Simulation summary

Formula, Symmetry, Case, Functional, Remark, Result, experiment
Ca₃Sb₂, Pnma, -, r²SCAN+rVV10, -, electron effective mass along the b axis 0.75 mₑ; a-axis electron effective mass 1.0 mₑ, -
Ca₂FN, Fd3̄m, "Li(Ca) defect, at the chemical potential limit most favorable to the defect", r²SCAN with HSE06 band edges, further charges may be stable, defect formation energy of the 0 charge state for E_F at the valence band edge 1.38 eV; defect formation energy of the -1 charge state for E_F at the valence band edge 2.27 eV, -
AgAu₂Cu₂, C2/m, -, OFR2, -, ΔH_f -0.01 eV per atom, -
Zr5Ge2Sb, I4/mcm, -, r²SCAN, -, imaginary part of the interband dielectric function at 3 eV 12; imaginary part of the interband dielectric function at 5 eV 12, -
C8H5MnO3, P21/c, -, r²SCAN+rVV10, -, number of 2p electrons per oxygen atom in filled states 4.4; occupied O 2p band centre relative to the VBM -5.77 eV, -
ZrAuGa2, P4/mmm, at 1.5 GPa, r²SCAN, -, lowest q = 0 optical phonon frequency ν_opt (minus sign if imaginary) 63.18 cm^-1, -
F₂O₃SeTi, P2₁/c, -, r²SCAN+rVV10, -, calculated bandgap 3.37 eV, -
K₄O₁₀P₂U, P4₂/nmc, -, HSE06, -, "calculated smallest direct band-gap energy E_g,dir 4.15 eV; bandgap calculated with spin–orbit coupling (SOC) 3.97 eV; calculated SOC-corrected minimum direct gap 3.97 eV", -
C4H10N2, P21/c, -, r²SCAN+rVV10, -, shortest H–N distance 1.03 Å; shortest C–H distance 1.09 Å, -
PtSeTe/MoSe₂ bilayer, -, -, r²SCAN+rVV10 with HSE06 band edges, -, conduction-band edge of PtSeTe above that of MoSe₂ 0.071 eV, -
CdI2-type HfSe₂, -, -, HSE06, -, "calculated smallest direct band-gap energy E_g,dir 2.25 eV; bandgap calculated with spin–orbit coupling (SOC) 0.96 eV; calculated SOC-corrected minimum direct gap 1.99 eV", "smallest direct gap 2.02 eV (1T, reflectivity), band gap 1.13 eV (1T octahedral layered)"
Fm-3m CdO(100) on Fd-3m Ge(111), -, -, r²SCAN+rVV10, -, work of separation (WoS) 1.61 J/m2; d_min (film–substrate) 1.84 Å, -